| crystal | symmetry | system | observed | theory | calculated band-gap energy [eV] |
|---|---|---|---|---|---|
| Sr2SnS4 | P2_1/m | - | - | r²SCAN | 2.6 |
| IrPTe | P2_1/c | - | - | HSE06 | 1.3 |
| Rb3La3PaSe8 | R-3m | - | - | r²SCAN+rVV10 | 0.8 |
| C6H16Al2Cl4N2 | P-1 | +1% axial strain along [010] at fixed cross-section | - | LDA | 5.5 |
| Ca4AuGe3 | Pmm2 | - | - | r²SCAN | 0.0 |
| SrCuSeF | P4/nmm | - | SrCuSeF (P4/nmm): optical gap 2.8 eV (at an unstated temperature, by optical transmission, on a film) | HSE06 | 2.5 |
| C2H6Cd | P2_1/c | - | - | ωB97X | 9.3 |
| MgPb2SnS4 | C2/m | - | - | HISS+SOC | 0.7 |
| Ta2Te2Se | P21/m | - | - | r²SCAN | 0.0 |
| Ca2Rh2Sb | C2/c | (100) surface, 4.8 Å film | - | HSE06 | 0.0 |
| Rb2UZrO6 | Fm-3m | - | - | HSE06 | 3.8 |
| LuBiO4 | C2/c | - | - | GW (G0W0@r²SCAN) | 2.1 |
| potassium tetrathioantimonate | I-43m | - | - | HSE06 | 3.4 |
| SrV4O10 | P-1 | - | - | HSE06 | 2.1 |
| chalcopyrite-type zinc germanium diphosphide | - | - | band gap 2.2 eV (chalcopyrite, 298 K) | r²SCAN | 1.4 |
| Ca2GeS4 | P2_1/m | +2.4% axial strain along [001] at fixed cross-section | - | r²SCAN | 2.6 |
| CoCuAl | P3m1 | - | - | LDA | 0.0 |
| Cs3RbSc2Br9 | P-3m1 | - | - | r²SCAN+rVV10 | 0.0 |
| titanium(IV) fluoride | I4/mmm | - | - | HSE06 | 5.0 |
| Ag3SnGe4P6 | Fmm2 | - | - | r²SCAN | 0.4 |
| ScVTa2O8 | P2 | - | - | r²SCAN | 0.7 |
| Ti3Ge | Cmcm | - | - | HSE06 | 0.0 |
| KGd(SeO4)2 | P-3m1 | - | - | HSE06 | 5.9 |
| NbSn3S8 | P-3m1 | under an applied pressure of 1 GPa | - | HSE06+D3(BJ) | 0.0 |
| SiSe2 | P21/c | - | SiSe2 (phase not stated): band gap 2.4 eV | HSE06 | 3.1 |
| In2Al4N3P3 | Cm | - | - | HSE06 | 1.0 |
| TiNi2Si6 | P-3m1 | - | - | HSEsol | 0.0 |
| parascandolaite (potassium trifluoromagnesate) | - | sheared by +1.12% between the [001] and [110] axes | - | HSEsol | 9.5 |
| Pd(HF2)F4 | C2/m | - | - | HSE06 | 1.8 |
| Na2Al2SiS6 | Cc | - | - | HSE06 | 4.3 |
| Pd6Te5S | R32 | - | - | HSE06 | 0.0 |
| HgGaBr4 | P-1 | - | - | evGW0@PBEsol | 4.4 |